DFT results

We ran r2SCAN+rVV10 and r2SCAN on Cs2NaTbCl6 (Fm-3m) and found that its position of the strongest infrared absorption band is 262 cm^-1, its IR intensity of the most intense mode is 808 km/mol, its ΣI_IR is 1325 km/mol and its highest infrared-active longitudinal optical mode frequency is 297 cm^-1.
When EuMgGe (europium magnesium germanide) (Pnma) is calculated with r2SCAN, the site-projected magnetic moment of Eu is 6.84 μ_B and the site-projected magnetic moment of Ge is -0.10 μ_B.
When a missing Se atom in Cu2InGaTe2Se2 (C2) (growth conditions most conducive to defect formation) is calculated with r2SCAN+rVV10 with HSE06 band edges, the defect formation energy at the valence band maximum (q = 0) is 1.48 eV, the defect formation energy at the valence band maximum (q = -1) is 2.66 eV and the defect formation energy at the valence band maximum (q = -2) is 3.65 eV.
We ran r2SCAN+rVV10 on Cm2SiAt2 (P-3m1) and found that its E_f is -1.0 eV atom⁻¹.
We ran r2SCAN on LAMOX (La2Mo2O9) (P1) (remark: signs depend on the cell's orientation) and found that its Pockels coefficient r33 is 1.03 pm/V, its Pockels coefficient r62 is -1.02 pm/V, its Pockels coefficient r53 is -0.71 pm/V, its Pockels coefficient r32 is -0.58 pm/V, its Pockels coefficient r61 is 0.52 pm/V and its Pockels coefficient r51 is 0.06 pm/V.
We ran r2SCAN+rVV10 on ErZrSbO5 (C2/m) (remark: 4f levels left out) and found that its theoretical band gap is 2.9 eV.
We ran r2SCAN on LaPd2 intermetallic (Cmcm) and found that its interband imaginary permittivity ε″ at 3 eV is 15 and its interband imaginary permittivity ε″ at 5 eV is 9.5.
When YCoAl5 (P4/mmm) (+1% uniaxial strain along [100]) is calculated with PBEsol+DMFT, the long-time d-shell moment in the paramagnet (maximum over sites) is 0.065 μ_B, the largest instantaneous d-shell magnetic moment is 1.320 μ_B and the ratio of the quasiparticle effective mass to the band mass is 1.089.
We ran HSE06 on KAsSe2 (Cc) and found that its theoretical smallest direct band-gap energy Eg,dir is 2.42 eV and its theoretical band gap including spin-orbit coupling is 2.28 eV.
We ran vdW-DF-cx on Mg7S2Se3Te2 (R3m) (+2% biaxial strain in the (0001) plane) and found that its theoretical band gap is 1.5 eV.
When a Hf-on-Sc substitution in Sc4C3 (scandium carbide) (I-43d) (growth conditions most conducive to defect formation) is calculated with r2SCAN with HSE06 band edges (remark: further charges may be stable), the defect formation energy at the valence band maximum (q = +1) is 0.36 eV and the defect formation energy at the valence band maximum (q = 0) is 1.37 eV.
When mercuric iodide (HgI2) (Cmc2_1) is calculated with r2SCAN+D3(BJ), the theoretical smallest valence-to-conduction band gap at the same k-point is 2.413 eV. As measured, HgI2 (P42/nmc) has a band gap of 2.13 eV.
When C9H5F3Hg (P2_12_12_1) is calculated with r2SCAN+rVV10, the avg. Bader charge (Hg) is 0.66 e and the avg. Bader charge (F) is -0.67 e.
We ran DD-RSH-CAM on a missing O atom in cubic perovskite strontium metasilicate (remark: further charges may be stable) and found that its (+/2+) level relative to the valence band maximum is 4.46 eV, its (+/2+) level's depth below the conduction band minimum is 1.68 eV, its (0/+) level relative to the valence band maximum is 4.61 eV and its donor ionization energy (0/+) is 1.53 eV.
We ran HSE06 on NiSbP (P213) and found that its theoretical band gap including spin-orbit coupling is 0.00 eV.
We ran r2SCAN on Hf6FeIn2 intermetallic (P-62m) and found that its magnetic moment is 0.0 μB per atom.